crystal  space group  measured  functional  volume per atom [Å³ per atom]
LiY2Al2O5S2  Immm  -  DFT (r2SCAN)  13.1
BaSr$_3$Sn$_2$Te$_6$  Cm, #8  -  DFT (r2SCAN)  37.3
Sr$_5$La$_2$Bi$_2$MgAlO$_9$  Cmmm, #65  -  DFT (r2SCAN)  18.9
AgZnF3  Pm-3m  volume 11.77 Å³/atom (diffraction)  DFT (r2SCAN)  12.7
Ga7Ti(BF4)8  P1  -  DFT (r2SCAN)  15.5
Cr$_2$IrSe$_5$  P$\bar{1}$, #2  -  r²SCAN+rVV10  20.0
C$_{20}$H$_{31}$N$_8$O$_{11}$V$_3$Zn$_2$  P1, #1  -  r²SCAN+rVV10  9.4
Ag$_3$InF$_8$  P1, #1  -  DFT (r2SCAN)  17.0